At the r²SCAN level, perovskite GaYO$_3$ shows a volume of 11 Å³/atom.
In the lab, Rb2PtC2 (P-3m1) shows a volume of 26.08 Å³/atom (diffraction). According to PET-OMat-S (machine-learned potential), Rb2PtC2 (P-3m1) has a volume of 27 Å³/atom.
Experiment gives HgKAs (P63/mmc) a volume of 29.24 Å³/atom (diffraction). According to r²SCAN, HgKAs (P4/nmm) has a volume of 28 Å³/atom.
At the GGA-PBEsol level, TaZrC2 (P-4m2) shows a volume of 15 Å³/atom.
In the lab, Zr (P63/mmc) at ambient pressure shows a volume of 23.28 Å³/atom (diffraction). According to EAM (force field), α-Zr (P63/mmc) (at 4 GPa) has a volume of 23 Å³/atom.
At the r²SCAN+rVV10 level, LaLuO2Te (P4/nmm) shows a volume of 20 Å³/atom.
According to LDA, Hg2SeTe (P-4m2) has a volume of 31 Å³/atom.
According to r²SCAN, FeCuF$_6$ (P2/c) has a volume of 12 Å³/atom.
As measured, AlBO3 (R-3c) has a volume of 7.91 Å³/atom (diffraction). At the r²SCAN level, AlBO$_3$ (R$\bar{3}$c) shows a volume of 7 Å³/atom.
Experiment gives AlPO4 (P3121) a volume of 12.86 Å³/atom (diffraction). According to r²SCAN+U, α-cristobalite AlPO$_4$ has a volume of 15 Å³/atom.
At the GGA-PBE level, CaNi4Zn2 (P42/mnm) shows a volume of 14 Å³/atom.
According to GGA-PBE, NaCl-type HfC has a volume of 13 Å³/atom.